Compound	Space group	Case	Method	Remark	Result	experimental value
A-La₂O₃	-	-	r2SCAN	-	electron Frohlich coupling 3.38; electron polaron binding 219 meV; mean longitudinal polar phonon 62 meV	-
Cs₂NaErF₆	Fm3̄m	-	r2SCAN	-	highest polar longitudinal frequency 432 cm-1	-
NaLaTa₂O₇	I4̄m2	-	r2SCAN	-	formation energy -3.18 eV per atom	-
PdNi₇Ge₄	P3̄m1	-	optB88-vdW	-	density of states within about 0.4 eV of the Fermi level 0.533 states/eV per atom	-
hexagonal InGaO3	P63/mmc	-	r2SCAN	-	shear modulus 83 GPa; Young's modulus 219 GPa	-
ZrPtCuSn	F4̄3m	-	MACE-MPA-0 (machine-learned potential)	without LO-TO splitting	highest zone-center phonon frequency 169 cm⁻¹	-
NaPb2ICl4	C2/m	-	r²SCAN shifted to the HSE06 gap + spin-orbit coupling	-	refractive index at long wavelengths 2.27; electronic permittivity 5.16; refractive index at 589 nm 2.45; birefringence at long wavelengths 0.303; birefringence at 589 nm 0.432; Abbe number 7.7	-
Mg₂Hg₂ZnS₅	R3m	-2.25% equibiaxial strain in (112̄0)	PBEsol	-	lowest optical phonon at the zone centre (negative if imaginary) 18.87 cm⁻¹	-
Sr₃Ta₄O₁₂	Im3̄	-	r2SCAN	-	field gradient Vzz (Sr) -1.93 ×10²¹ V/m²; field gradient's asymmetry (Sr) 0.06; quadrupole coupling size (Sr) 14.2 MHz; highest NQR line (Sr) 2.37 MHz; field gradient Vzz (Ta) 10.1 ×10²¹ V/m²; field gradient's asymmetry (Ta) 0.00	-
C₁₆H₁₀F₄O₂S₂	C2/c	-	r²SCAN+rVV10 shifted to the HSE06 gap	-	refractive index at long wavelengths 1.86; electronic permittivity 3.45; refractive index at 589 nm 1.95; birefringence at long wavelengths 0.507; birefringence at 589 nm 0.639; Abbe number 11	-
BaNd₂MnS₅	I4/mcm	-	r2SCAN	-	volume 23.9 Å³ per atom	volume = 23.64 Å³/atom (diffraction)
In₃GaAl₂P₆	C222	-	PBEsol	-	computed band gap 1.41 eV	-
BaRh6B4	P6/mmm	-	r2SCAN	-	density 8.38 g/cm³; energy above competing phases 56 meV/atom; cohesive energy 5.83 eV/atom; states at Fermi level 0.26 per eV per atom	-
TiTa₂Pt	P4₂/mmc	-	r2SCAN	-	unscreened plasma energy of free electrons 3.46 eV; least unscreened plasma energy over polarisations 3.20 eV; lowest plasmon 16.37 eV; plasmonic quality −ε1/ε2 at 633 nm 0.17; sunlight absorbed by an opaque piece 35 %; daylight through a 10 nm film 12 %	-
LuInO3	Ibca	temperature: 300	r2SCAN	-	lattice thermal conductivity along c at 300 K by the Boltzmann equation in r2SCAN 9.72 W/(m K); rise in the lattice thermal conductivity in r2SCAN at 300 K with one isotope of each element 0.03 %	-
MgZrN₂	I4₁/amd	point defect Ni_Zr, defect formation energy minimized over growth conditions	r²SCAN with HSE06 band edges	further charges may be stable	formation energy with Fermi level at valence band top (charge 0) 3.48 eV; formation energy with Fermi level at valence band top (charge -1) 4.30 eV; formation energy with Fermi level at valence band top (charge -2) 5.23 eV	-